DFT results

When GaP (F-43m) is measured, the shear modulus is 58 GPa (zincblende, isotropic polycrystal average), the Young's modulus is 140 GPa, the Poisson's ratio is 0.31 (single crystal), the C11 is 140.5 GPa (quoted from Yogurtcu et al. 1981) and the C12 is 62.53 GPa (single crystal, 300 K).
Q: What does PBE0 give for 3C-GaP?
A: The G (polycrystalline average) is 58.1 GPa, the E_iso is 143 GPa, the isotropic Poisson's ratio is 0.231, the single-crystal elastic constant C11 is 143 GPa, the single-crystal elastic constant C12 is 61.3 GPa and the single-crystal elastic constant C13 is 61.3 GPa.

Q: What does GGA-PBEsol give for tetragonal Fe8Ni (space group No. 139)?
A: The spin-resolved plasma frequency (majority channel) is 4.8 eV, the majority-spin electronic density of states N_↑(EF) is 0.57 per eV per atom, the majority-spin electron–phonon coupling constant λ is 0.25, the transport EPC parameter in the majority spin channel is 0.26, the minority-spin plasma energy is 2.8 eV and the minority-spin DOS at EF is 0.58 per eV per atom.

Q: What does r²SCAN+rVV10 give for rhombohedral Bi2IrTe5 (space group No. 166)?
A: The mean atomic volume is 31.0 Å3/atom.

Q: What does r²SCAN+U shifted to the HSE06 gap give for monoclinic CoCrO4·H2O (space group No. 15)?
A: The 589 nm refractive index for polarization 7° off the c-axis is 2.16, the refractive index for 589 nm light polarised parallel to the b-axis is 2.29 and the refractive index (589 nm, nearly ⊥ bc plane) is 2.40.

Task: estimate the r²SCAN+rVV10 with HSE06 band edges result for hydrogen in an interstitial position in orthorhombic RbGe3As3 (space group No. 62) (remark: further charges may be stable).
Answer: charge-state transition level (+/-) referenced to the VBM 0.89 eV and charge-state transition level (+/-) under the CBM 0.33 eV

Q: What does r²SCAN give for monoclinic YbGeF7 (space group No. 4)?
A: The dNN(Ge–F) is 1.79 Å and the dNN(Yb–F) is 2.12 Å.

Task: estimate the r²SCAN result for cubic PtGa8O8 (space group No. 225).
Answer: distance to the convex hull 1 meV atom⁻¹, atomisation energy per atom 4.76 eV atom⁻¹, calculated density 7.03 g/cc and formation energy E_f calculated with spin–orbit coupling (SOC) -1.753 eV atom⁻¹

Q: What does r²SCAN shifted to the HSE06 gap give for monoclinic Na2LaPuS4 (space group No. 10)?
A: The refractive index in the long-wavelength limit is 2.19, the optical dielectric constant is 4.78, the n at 589 nm is 2.30, the long-wavelength birefringence is 0.188, the birefringence at a wavelength of 589 nm is 0.253 and the photon energy hν at the 1 per micron onset of direct absorption is 2.53 eV.

Q: What does r²SCAN give for tetragonal La2AuIn8 (space group No. 123) (remark: metallic, and in good metals electrons carry most of the heat)?
A: The bulk modulus divided by modulus of rigidity is 2.21, the longitudinal sound velocity is 3.41 km/s, the shear-wave speed cs is 1.81 km/s, the mean acoustic wave velocity is 2.03 km/s, the characteristic Debye temperature Θ is 203 K and the theoretical minimum κL is 0.44 W/m-K.

Experimentally, LiBi4Nb3O14 (C2/c) has a band gap of 3.0 eV (UV-visible spectra).
Task: estimate the HSE result for LiBi4Nb3O14 (space group C2/c).
Answer: calculated minimum vertical gap between the valence and conduction bands 3.96 eV

Q: What does r²SCAN give for orthorhombic Cu5ZnGe (space group No. 65)?
A: The average Bader charge of Cu is -0.04 e, the average Bader charge of Zn is 0.25 e and the average Bader charge of Ge is -0.07 e.

Q: What does r²SCAN+rVV10 give for monoclinic NaY(IO3)4 (space group No. 9)?
A: The calculated lowest direct energy gap with spin–orbit effects is 3.67 eV.

Task: estimate the r²SCAN+SOC result for conduction electrons in orthorhombic AuAsS (space group No. 29) (remark: The undoped crystal's own electrons and holes change the coefficient by 10 μV/K or more up to 10¹⁸ per cm³ at 600 K and up to 10¹⁹ at 900 K, and the second set's often at heavier doping and lower temperature too. Those values hang on the gap, and on giving electrons and holes the same relaxation time. r2SCAN usually makes a gap too narrow. HSE06 gives these bands a gap of 0.84 eV).
Answer: absolute Seebeck coefficient S(T = 600 K) at doping level N = 1e+18 cm⁻³ -371 uV/K, absolute Seebeck coefficient S(T = 600 K) at doping level N = 1e+19 cm⁻³ -347 uV/K, absolute Seebeck coefficient S(T = 600 K) at doping level N = 1e+20 cm⁻³ -175 uV/K and absolute Seebeck coefficient S(T = 600 K) at doping level N = 1e+21 cm⁻³ -76 uV/K

Q: What does r²SCAN give for Zr2TiNi4As4 (space group Pm)?
A: The Fermi-level density of states is 0.22 per eV per atom.

Q: What does r²SCAN give for trigonal InAlTeO6 (space group No. 163)?
A: The Fröhlich coupling constant α for electrons is 1.37, the Eb (electron polaron) is 97 meV, the conduction-band polaron mass is 0.39 m₀ and the ⟨ħω_LO⟩ is 70 meV.

Q: What does HSE06+SOC give for conduction electrons in tetragonal BaSi2P2 (space group No. 105)?
A: The maximum S²σ/τ at room temperature is 20 ×10¹⁰ W/(m K² s), the maximum S²σ/τ at 600 K is 43 ×10¹⁰ W/(m K² s) and the maximum S²σ/τ at 900 K is 60 ×10¹⁰ W/(m K² s).

Task: estimate the r²SCAN result for orthorhombic Ti3Si (space group No. 63).
Answer: antiferromagnetic transition temperature 146 K, mean-field ordering temperature 185 K, paramagnetic Curie temperature θp -99 K, spin wave (SW) bandwidth WSW 188 meV, speed of the fastest magnons 68 km/s and magnon velocity (minimum) 44 km/s

Q: What does r²SCAN with HSE06 band edges give for F vacancy in Mg5(BO3)3F (space group Pnma)?
A: The charge-state transition level (+/0) referenced to the VBM is 4.59 eV, the charge-state transition level (+/0) under the CBM is 2.68 eV, the charge-state transition level (0/-) referenced to the VBM is 5.58 eV and the charge-state transition level (0/-) under the CBM is 1.68 eV.

Q: What does r²SCAN with HSE06 band edges give for Ga vacancy in NaLaGa4S8 (space group Fddd) (site 32h at 0.09 0.3 0.25, in the growth that favours it most) (remark: further charges may be stable)?
A: The E_f(q = +3, EF = E_VBM) is -0.52 eV, the E_f(q = +2, EF = E_VBM) is 0.20 eV, the E_f(q = +1, EF = E_VBM) is 0.59 eV, the E_f(q = 0, EF = E_VBM) is 2.28 eV, the E_f(q = -1, EF = E_VBM) is 3.82 eV and the E_f(q = -2, EF = E_VBM) is 5.86 eV.

Task: estimate the r²SCAN result for monoclinic Ti2Nb6Pt (space group No. 12).
Answer: real permittivity ε′ at 633 nm -9.5 and dielectric loss factor ε″ at 633 nm wavelength 31

Task: estimate the r²SCAN+rVV10 result for trigonal KLiHfCl6 (space group No. 163).
Answer: calculated bandgap energy 4.81 eV

Task: estimate the r²SCAN and r²SCAN+rVV10 result for ThSnI6 (space group P-31c).
Answer: static εr 18.4

Q: What does r²SCAN give for monoclinic Sr3V2O8 (space group No. 12) (using the Ca3V2O8 cell parameters)?
A: The CBM effective mass is 2.08 m₀.

Task: estimate the r²SCAN result for the 119Sn Mössbauer spectrum of La12Ru6Sn (space group Im-3).
Answer: isomer shift (IS) at the Sn site relative to CaSnO3 or SnO2 2.08 mm/s and quadrupole splitting ΔEQ of Sn 0.00 mm/s

Q: What does HSE06+D3 give for a sheet of AsSe2 (space group C2/m) (1 layer)?
A: The energy of cleavage is 0.24 J m⁻².

Task: estimate the r²SCAN+SOC result for monoclinic CuBS2 (space group No. 4) (remark: The undoped crystal's own electrons and holes change the coefficient by 10 μV/K or more up to 10¹⁸ per cm³ at 900 K, and the second set's often at heavier doping and lower temperature too. Those values hang on the gap, and on giving electrons and holes the same relaxation time. r2SCAN usually makes a gap too narrow. HSE06 gives these bands a gap of 1.96 eV).
Answer: Seebeck coefficient S of the undoped material in its most conductive direction at 600 K -521 uV/K, Seebeck coefficient S of the undoped material in its most conductive direction at 900 K -350 uV/K, Seebeck coefficient S of the undoped material at 600 K along the axis of second-highest conductivity -352 uV/K, Seebeck coefficient S of the undoped material at 900 K along the axis of second-highest conductivity -240 uV/K, intrinsic Seebeck coefficient along the least conductive principal axis at 600 K 42 uV/K and intrinsic Seebeck coefficient along the least conductive principal axis at 900 K 23 uV/K

Q: What does r²SCAN+rVV10 give for the (10-10) face of trigonal Ca3As2 (space group No. 164) (top layer half a layer of Ca, then CaAs)?
A: The unoccupied surface-state position below the conduction band edge is 0.47 eV and the mean tensile surface stress (τ11 + τ22)/2 is 0.1 N/m.

Task: estimate the r²SCAN+SOC result for hole carriers in orthorhombic ordered GeTe0.5Se0.5 (space group No. 26) (remark: The undoped crystal's own electrons and holes change the coefficient by 10 μV/K or more up to 10¹⁹ per cm³ at 600 K and up to 10²⁰ at 900 K, and the second set's often at heavier doping and lower temperature too. Those values hang on the gap, and on giving electrons and holes the same relaxation time. r2SCAN usually makes a gap too narrow. HSE06 gives these bands a gap of 0.36 eV).
Answer: maximum S²σ/τ at room temperature 25 ×10¹⁰ W/(m K² s), maximum S²σ/τ at 600 K 73 ×10¹⁰ W/(m K² s) and maximum S²σ/τ at 900 K 120 ×10¹⁰ W/(m K² s)

Task: estimate the GGA-PBEsol result for monoclinic Hf2Se3 (space group No. 15).
Answer: mean atomic volume 21.5 Å3/atom

Task: estimate the DSH result for tetragonal CuScCl4 (space group No. 82).
Answer: calculated minimum direct band gap 6.608 eV

Task: estimate the r²SCAN result for orthorhombic BaPd2Al3 (space group No. 63).
Answer: real permittivity ε′ at 633 nm -4.5 and dielectric loss factor ε″ at 633 nm wavelength 16

Task: estimate the r²SCAN result for 1:2 ordered perovskite Ba3CaNb2O9.
Answer: Fröhlich coupling constant α for electrons 3.06, Eb (electron polaron) 201 meV, hole Fröhlich parameter αh 4.91 and hole-polaron binding energy Eb 332 meV